We ran r2SCAN-L on Fe₂Ni₅Pd₅ (Pmmm, #47) (1 + 1 superlattice) and found that its magnetic moment is 0.9 μB per atom.

When Fe₃Co₄Si (P4/mmm, #123) is calculated with TM, the density of states within about 0.2 eV of the Fermi level is 0.658 states/eV per atom, the spin polarisation near the Fermi level is -46.52 % and the largest spin moment on one atom is 2.833 μB.

We ran PBEsol on HfAl₂F₈ (C2/m, #12) (on the lattice of HfGa2F8) and found that its mean distance from the Al site to its 5 nearest neighbours is 1.975 Å.

We ran r²SCAN on ZrNiPt2 (P4/mmm) and found that its states at the Fermi level is 0.18 per eV per atom.

We ran HSE06 on AgPtF₆ (C2/c, #15) and found that its computed least direct gap is 1.62 eV and its computed band gap with spin-orbit coupling is 1.56 eV.

We ran PBEsol on trirutile-type magnesium tantalate (-3% biaxial strain in the (001) plane) and found that its computed smallest direct gap is 3.194 eV. Experiment gives unstrained MgTa2O6 (P42/mnm) a band gap of 4.28 eV (absorption edge in optical transmission).

We ran r2SCAN+rVV10 on Li8As2Se (R-3m) and found that its shear modulus is 32 GPa and its Young's modulus is 75 GPa.

When a silicon-for-aluminum substitution in AgHg₂AlS₄ (I4̄2m, #121) is calculated with r2SCAN with HSE06 band edges, the transition level above valence band (+1/0) is 1.56 eV and the transition level below conduction band (+1/0) is 0.01 eV.

We ran r²SCAN on In₆AlAs₆Sb (R3m, #160) and found that its lowest optical phonon at the zone centre (negative if imaginary) is 24.80 cm⁻¹.

When Sr2Pt6SiB (R-3m) is calculated with r²SCAN, the field gradient Vzz (Sr) is 0.81 ×10²¹ V/m², the field gradient's asymmetry (Sr) is 0.00, the quadrupole coupling size (Sr) is 6.00 MHz, the highest NQR line (Sr) is 1.00 MHz, the field gradient Vzz (Si) is -4.99 ×10²¹ V/m² and the field gradient's asymmetry (Si) is 0.00.

When La₃In₂Ga₃O₁₂ (Ia3̄d, #230) (at 600 K) is calculated with r²SCAN, the cubic forces at classical thermal displacements percent of harmonic is 23, the four phonon percent of heat carrying phonons scattering is 6 and the tunnelling percent of conductivity is 26.

When a two-dimensional structure of ordered Hf₀.₇₅Ti₀.₂₅Se₂ is calculated with HISS, the computed smallest direct gap is 1.264 eV.

We ran r2SCAN with spin–orbit coupling on electrons in BiSbTe (Pnma) (remark: The undoped crystal's own electrons and holes change the coefficient by 10 μV/K or more up to 10²⁰ per cm³ at 300 K, up to 10²⁰ at 600 K and up to 10²⁰ at 900 K, and the second set's often at heavier doping and lower temperature too. Those values hang on the overlap, and on giving electrons and holes the same relaxation time. r2SCAN can close a real gap. HSE06 gives these bands no gap) and found that its highest power factor over relaxation time (with a coefficient of at least 100 microvolt per K, 900 K) is 54 ×10¹⁰ W/(m K² s).

We ran r²SCAN on BaLa₂Mg₉ (R3̄m, #166) and found that its shear modulus is 18.3 GPa, its Young's modulus is 46.2 GPa, its Poisson ratio is 0.26, its density is 3.04 g/cm³, its hydrostatic bulk modulus is 32.6 GPa and its universal anisotropy index is 0.13.

When YIn₂AlSe₆ (C2/c, #15) is calculated with r2SCAN+rVV10, the energy above hull is 77 meV/atom, the cohesive energy is 4.02 eV/atom and the density is 4.87 g/cm³.

We ran HSE06 with spin–orbit coupling on silicon phosphide (R3̄m, #166) and found that its undoped Seebeck coefficient (a, 600 K) is -693 μV/K, its undoped Seebeck coefficient (a, 900 K) is -536 μV/K, its undoped Seebeck coefficient (c, 600 K) is 496 μV/K and its undoped Seebeck coefficient (c, 900 K) is 366 μV/K.

We ran r2SCAN+rVV10 on rhombohedral zinc indium sulfide (R3m, #160) and found that its lattice thermal conductivity in its best direction at 300 K by the Boltzmann equation in r2SCAN is 5.43 W/(m K).

We ran r²SCAN on Ba₃Sc₂MoO₉ (P3̄m1, #164) and found that its mean on site force constant (Ba) is 102 N/m, its mean on site force constant (Sc) is 259 N/m, its mean on site force constant (Mo) is 527 N/m and its mean on site force constant (O) is 167 N/m.

We ran r²SCAN on In2CrZr2S6 (C2/m) and found that its energy above hull is 51 meV/atom, its cohesive energy is 4.63 eV/atom and its density is 4.17 g/cm³.

When Mg₅Au₆Al (Immm, #71) is calculated with r²SCAN, the states at the Fermi level is 0.26 per eV per atom.

When CuCl2·2H2O (Pmna) is calculated with HSE06, the sizes of the largest moments within atomic spheres (Cu) is 0.75 μB.

We ran r2SCAN with spin–orbit coupling on holes in the valence band of LaWBO₆ (P2₁, #4) and found that its Seebeck coefficient at 600 K (doping 1e+18 per cm³) is 824 μV/K, its Seebeck coefficient at 600 K (doping 1e+19 per cm³) is 625 μV/K, its Seebeck coefficient at 600 K (doping 1e+20 per cm³) is 427 μV/K and its Seebeck coefficient at 600 K (doping 1e+21 per cm³) is 233 μV/K.

When K₂CuMnBr₆ (I4/m, #87) is calculated with r2SCAN+U+rVV10, the nearest neighbours (Cu–Br) is 2.44 Å, the nearest neighbours (Mn–Br) is 2.59 Å and the nearest neighbours (K–Br) is 3.38 Å.

We ran HSE06+BSE on ordered Mg₀.₅Cd₀.₅S (R3m, #160) (-1.5% biaxial strain in the (0001) plane) and found that its refractive index at 589 nm with excitons is 2.468.

When the (101) surface of tetragonal silver indium sulfide (Ag-terminated, with S beneath, from the bulk band edges) is calculated with HSE06, the surface ionization energy is 6.3 eV.

When a self-trapped hole polaron in scheelite-type potassium pertechnetate is calculated with r²SCAN, the trapping energy is 0.72 eV, the level above valence band is 2.02 eV and the distortion energy is 1.30 eV.

When Pd₇Ge (Fm3̄m, #225) is calculated with r²SCAN, the bulk modulus is 182 GPa.

We ran r²SCAN on Eu3Ir4Ge4 (I-43m) and found that its electrons per atom (filled shells, Ge 4s) is 1.3, its band centre from the Fermi level (filled shells, Ge 4s) is -9.33 eV, its electrons per atom (filled shells, Ge 4p) is 2.7 and its band centre from the Fermi level (filled shells, Ge 4p) is -3.58 eV.

When SrTeSe₂ (Pmn2₁, #31) is calculated with r2SCAN+rVV10, the shear modulus is 12.6 GPa, the Young's modulus is 32.9 GPa, the Poisson ratio is 0.31, the density is 4.93 g/cm³, the hydrostatic bulk modulus is 27.7 GPa and the universal anisotropy index is 1.3.

When RbPdH3 (P63/mmc) is calculated with PBEsol, the density of states within about 0.2 eV of the Fermi level is 0.106 states/eV per atom, the shear modulus (Hill average) is 12.51 GPa, the Young's modulus (Hill average) is 32.46 GPa, the elastic constant C11 is 33.05 GPa, the elastic constant C12 is 14.41 GPa and the elastic constant C13 is 4.44 GPa.

When Hf₂V₃Fe (R3̄m, #166) is calculated with MACE-MPA-0 (machine-learned potential), the formation energy is -0.2 eV per atom.

We ran PBEsol on Sc₁₀In₃Te₃ (P6̄2m, #189) and found that its density of states within about 0.4 eV of the Fermi level is 0.849 states/eV per atom.